Calculations on cubic Li2O (Fm-3m, no. 225) with r2SCAN+rVV10 yield an isotropic shear modulus of 77.1 GPa, an isotropic Young's modulus of 179 GPa, an isotropic Poisson's ratio of 0.163, an elastic constant C11 of 221 GPa, an elastic constant C12 of 22.6 GPa and an elastic constant C13 of 22.6 GPa. In experiments on Li2O (Fm-3m), the Young's modulus is 140 GPa (ceramic), the C11 is 202 GPa (300 K, inelastic neutron scattering) and the C12 is 21.5 GPa (300 K, inelastic neutron scattering).
Calculations on Pt3Ge2 (Cmcm) with r2SCAN yield a resistivity times mean free path along worst axis of 17.1 ×10⁻¹⁶ Ω m².